DFT results

Na3PaPu2N6 (C2/m) by DFT-r2SCAN → hole mass (along b) 0.58 m_e, hole mass (at 5° from the normal to the ab plane) 24 m_e
Er2PbS4 (No. 62) by DFT-r2SCAN → electronic permittivity 7.09, refractive index 2.66, birefringence 0.032, reflectance below the gap 0.206, electronic polarisability 27.0 Å³ per formula unit, highest polar longitudinal frequency 342 cm-1
BaCrSeO6 (C2) by DFT-r2SCAN → largest spin moment on one atom 2.000 μB
BeMgCa2Sb2H2 (No. 156), 1/1 superlattice by DFT-r2SCAN → energy of formation -0.64 eV per atom
Mn5Zn3O8 (No. 217) by r²SCAN+U → largest atomic moment 4.02 μB, magnetisation 0.00 T, lead of parallel spins over the best other order -121 meV per magnetic atom
SnPtRhSc (No. 119) by LDA (VWN) (remark: doubtful: the average over energy may be far from the value at the Fermi level itself, and can even change the other way) → density of states within about 0.2 eV of the Fermi level 0.472 states/eV per atom
CoSO4 (Cmcm) by r²SCAN+U → energy of formation -1.55 eV per atom [measured: formation enthalpy -888 kJ/mol (powder, 298.15 K, calorimetry)]
Ga2SrS4 (No. 66) by DFT-r2SCAN → bulk modulus 39 GPa
Ga5RhLa (No. 123) by DFT-r2SCAN → field gradient Vzz (La) -1.33 ×10²¹ V/m², field gradient's asymmetry (La) 0.00, quadrupole coupling size (La) 6.65 MHz, highest NQR line (La) 1.42 MHz, field gradient Vzz (Rh) -1.08 ×10²¹ V/m², field gradient's asymmetry (Rh) 0.00
Au3BaGe (No. 129) by DFT-r2SCAN → interband ε2 (0.5 eV) 21, interband ε2 (0.75 eV) 17, interband ε2 (1 eV) 20, interband ε2 (1.25 eV) 18, interband ε2 (1.5 eV) 18, interband ε2 (2 eV) 15
Rb2LiCoO4 (Fddd) by r²SCAN+U → energy above hull 110 meV/atom, density 3.57 g/cm³
Sn2AuLa6 (No. 189) by DFT-r2SCAN → electrons per atom (filled shells, Sn 5s) 1.4, band centre from the Fermi level (filled shells, Sn 5s) -6.95 eV, electrons per atom (filled shells, Sn 5p) 2.9, band centre from the Fermi level (filled shells, Sn 5p) -1.63 eV
(11-20) Hg2U surface (No. 191), thickness t = 10.1 Å by DFT-PBEsol → mean distance to the nearest neighbour 2.917 Å, distance between the film's outermost nuclei 7.935 Å, shortest distance between two atoms 2.852 Å
BeSiSbP (No. 9) by DFT-r2SCAN → volume 20.2 Å³ per atom
AuBaSi (No. 194) by DFT-HSE06 → lowest optical phonon at the zone centre (negative if imaginary) 48.00 cm⁻¹
Mg4SrGe2 (No. 136) by DFT-r2SCAN → elastic constant (C11) 91.8 GPa, elastic constant (C12) 26.6 GPa, elastic constant (C13) 22.9 GPa, elastic constant (C33) 111 GPa, elastic constant (C44) 35.1 GPa, elastic constant (C66) 26.6 GPa
h-MgO (P63/mmc), temperature: 300, mass of: O, mass: 24.3 by Boltzmann equation in r²SCAN, with O's mass set to 24.3 → share of the lattice thermal conductivity that is tunnelling between modes at 300 K by the Boltzmann equation in r2SCAN, with one element's mass changed 0.27 %, share of the heat-carrying phonons' scattering that is by four-phonon collisions at 300 K by the Boltzmann equation in r2SCAN, with one element's mass changed 7.5 %, free path beyond which half of the heat is carried at 300 K by the Boltzmann equation in r2SCAN, with one element's mass changed 70.9 nm, lattice thermal conductivity along a at 300 K by the Boltzmann equation in r2SCAN, with one element's mass changed 64.16 W/(m K), lattice thermal conductivity along b at 300 K by the Boltzmann equation in r2SCAN, with one element's mass changed 64.16 W/(m K), lattice thermal conductivity along c at 300 K by the Boltzmann equation in r2SCAN, with one element's mass changed 146.09 W/(m K)
CSi3 (No. 164) by GFN1-xTB (tight binding) → lowest optical phonon at the zone centre (negative if imaginary) 53.69 cm⁻¹
film of hexagonal LaGa2(0001) on α-Cr2O3(0001) by r²SCAN+rVV10 (remark: this method failed a lab check: work of separation) → work of separation 2.57 J/m²
Cu2TiS3 (P21/m) by r²SCAN+rVV10 shifted to the HSE06 gap → theoretical onset above band gap 0.05 eV, onset of direct absorption at 10 per μm 1.79 eV, direct absorption at 589 nm 12 per μm, efficiency of an ideal solar cell 0.5 μm thick by direct absorption 30.5 %
Nb4BBi2 (No. 87) by DFT-r2SCAN → bulk modulus 111 GPa
NiFeP2O8 (No. 146) by DFT-r2SCAN → theoretical band gap 0.00 eV
Co3Ru7Nb2 (No. 6) by DFT-HSE06 → density of states within about 0.4 eV of the Fermi level 0.575 states/eV per atom
CuTlTe (No. 187) by r²SCAN+rVV10 → absorption of a small sphere in water (400 to 700 nm) 5.3 μm²/μm³, absorption of a small sphere in water (700 to 1350 nm) 0.37 μm²/μm³